Simulation summary

Formula & Symmetry & Case & Functional & Remark & Result & experiment \\
\hline
ordered Sn0.25Si0.25Ge0.5 & Pmc2_1 & (010) face, 14.2 Å film, hydrogen-capped & r²SCAN & - & surface energy referenced to the bulk and molecular H2 0.393 J m-2 & - \\
ZnMgNa2As2 & P-4m2 & - & PET-OMat-S (machine-learned potential) & - & G_VRH 16.40 GPa; E_VRH 43.30 GPa; elastic constant C11 66.37 GPa; elastic constant C12 33.96 GPa; elastic constant C13 19.71 GPa; elastic constant C33 81.73 GPa & - \\
Mo3BN5 & P1 & - & r²SCAN & - & volume per atom 11.4 Å³ per atom & - \\
ZnPt2Sr2 & Immm & - & r²SCAN & - & λ at the reflectance dip 600 nm; dip reflectivity R_dip 38 % & - \\
β-silicon nitride-type Si3N4(10−10) covered by Li(110) & - & - & r2SCAN+rVV10 & - & interlayer distance at the interface 1.24 Å & - \\
Ga2Ni4Sr & I4/mcm & (101) face, 13.1 Å film & r²SCAN & - & DOS near E_F (about ±0.2 eV) 0.739 states/eV per atom & - \\
MoTaCa2O6 & P2_1/m & - & r2SCAN+U & - & elastic constant C11 261 GPa; elastic constant C12 91.3 GPa; elastic constant C13 147 GPa; elastic constant C22 318 GPa; elastic constant C23 97.9 GPa; elastic constant C33 295 GPa & - \\
SnSr2GeTe4 & P2/m & - & HSE06 & - & calculated smallest valence-to-conduction band separation at the same k-point 1.69 eV; calculated energy gap including spin-orbit interaction 1.55 eV; calculated minimum vertical band gap in the presence of SOC 1.55 eV & - \\
InSe & Pmmn & - & r2SCAN+rVV10 & without LO-TO splitting & highest optical phonon frequency at Γ 240 cm^-1 & InSe (gamma (layered), R3m): highest zone-centre phonon 227 cm⁻¹ (Raman) \\
UPtSn & P-62m & +1.5% uniaxial strain along [1-100] & HSE06 & - & DOS near E_F (about ±0.2 eV) 0.375 states/eV per atom; spin polarisation near the Fermi level 62.91 %; largest atomic spin magnetic moment 2.631 μ_B & - \\
Al2BaTe4 & P4/nbm & substitutional fluorine on the tellurium site & r2SCAN+rVV10 with HSE06 band edges & - & (+/0) defect level above the top of the valence band 1.80 eV; (+/0) defect level below the bottom of the conduction band 0.45 eV; (0/-) defect level above the top of the valence band 2.12 eV; (0/-) defect level below the bottom of the conduction band 0.14 eV & - \\
CaBi2GaO6 & R3 & - & r2SCAN shifted to the HSE06 gap & - & n_∞ 2.43; high-frequency dielectric constant ε_∞ 5.90; real refractive index (589 nm) 2.46; optical anisotropy Δn in the long-wavelength limit 0.098; optical birefringence at 589 nm 0.335; photon energy hν at the 1 per micron onset of direct absorption 1.38 eV & - \\